DFT results

Formula  Symmetry  Case  Functional  Volume [Å³ per atom]  experimental value
W2TiMoTe8  P3m1  -  rev-vdW-DF2  25.8  -
Zr6RhSe2  P-62m  -  r2SCAN  19.9  -
La2Co15Cu2  R-3m  -  r2SCAN  13.4  -
KBH₄  P4₂/nmc, No. 137  -  HSE06  12.3  volume 12.01 Å³/atom (diffraction)
YCd₂SrTe₄  Imma, No. 74  46% unlike-species pairs, Imma ordering  PBEsol  30.7  -
InAl₅As₆  P3̄1m, No. 162  -1% [11̄00] uniaxial strain  BEEF-vdW  19.6  -
AlPtNaO₄  Imma, No. 74  -  r2SCAN  11.1  -
Ga₃MnSc₃Si₂  P6̄2m, No. 189  -  r2SCAN  16.8  -
Sn₃BiTe₄  R3̄m, No. 166  -  r2SCAN+rVV10  31.8  -
SrCd2N2  P-3m1  -  SevenNet-0 (machine-learned potential)  16.9  -
NbTaC₂  C2/m, No. 12  -  r2SCAN  13.1  -
VCo3  Pm-3m  -  HSEsol  10.1  VCo3 (P6/mmm): volume 11.21 Å³/atom (diffraction)
Pd₂PtMn  P4/mmm, No. 123  -  PBEsol  14.3  -
scheelite-type CrSrO₄  -  -  r2SCAN  13.8  CrSrO4 (P21/c): volume 14.26 Å³/atom (diffraction)
K₄Si₂₃ clathrate  -  -  vdW-DF3-opt2  20.2  volume 20.24 Å³/atom (diffraction)
WNb₅Si₄  P4/mmm, No. 123  -  PBEsol  15.5  -